First-principles data

Measurements on CsInTe2 (C2/c) find a volume of 42.56 Å³/atom (293 K, diffraction). Within BLYP, CsInTe2 (space group C2/c) is found to have an average volume per atom of 49.9 A^3/atom.
Within r²SCAN, the (10$\bar{1}$4) facet of Zn$_{2}$ScSbO$_{6}$ (space group R3) (remark: may be polar) is found to have a surface formation energy of 1.73 J m-2.
DyAu2Al2 (space group P4/nmm) was studied in r²SCAN, where its average Bader volume of Dy equals 17.7 Å³, its average Bader volume of Au equals 31.4 Å³ and its average Bader volume of Al equals 8.1 Å³.
Sc$_{5}$Mg$_{2}$Ni$_{2}$Cu (space group P4/mbm) was studied in r²SCAN, where its free-carrier plasma frequency equals 2.71 eV, its v$_{F}$,rms equals 2.98 ×10⁵ m/s, its product of electrical resistivity ρ and carrier mean free path λ equals 22.2 ×10⁻¹⁶ Ω m², its minimum plasma energy ħω_p equals 2.22 eV, its highest plasma frequency ω$_{p}$ in any direction equals 3.49 eV and its ρλ product along the best axis equals 16.3 ×10⁻¹⁶ Ω m².
Within r²SCAN, potassium perchlorate (space group Pnma) (remark: without LO-TO splitting) is found to have an ω$_{max}$(Γ) of 1194 1/cm.
Within r²SCAN, Ca$_{5}$Ni$_{9}$ (space group R3m) is found to have a K$_{0}$ of 89 GPa.
Within optB88-vdW, In$_{2}$Ti$_{2}$O$_{7}$ (space group C2/m) ((001) plane strained biaxially by -3%, remaining dimensions unchanged) is found to have an elastic strain energy of 24.40 meV atom⁻¹ and a half-trace of the in-plane stress tensor (compression negative) of -9.775 GPa.
Within LDA, ordered K$_{1.75}$Na$_{0.25}$O (space group Imm2) (remark: doubtful: it includes the strain energy of another functional's geometry) is found to have a ΔE$_{f}$ of -1.36 eV/atom.